Tables give the electron affinity of tantalum as 32 kJ/mol.

What is the electron affinity of tungsten? It is 79 kJ/mol.

For rhenium, the electron affinity is 5.8 kJ/mol.

The element osmium has an electron affinity of 104 kJ/mol.

The electron affinity of iridium is 151 kJ/mol.

What is the electron affinity of platinum? It is 205 kJ/mol.

The measured electron affinity of gold is 223 kJ/mol.

What is the electron affinity of mercury? It is zero or negative, since the atom doesn't bind an extra electron.

In the gas phase, thallium has an electron affinity of 31 kJ/mol as a free atom.

Tables give the electron affinity of lead as 34 kJ/mol.